AlN (wurtzite, P63mc, 4 atoms per cell) by measurement -> unit cell volume 41.73 Å³, or 10.43 Å³ per atom
Eu2Zn2P3 (C2/m, 28 atoms per cell, 200 K, diffraction) by measurement -> unit cell volume 598.8 Å³, or 21.38 Å³ per atom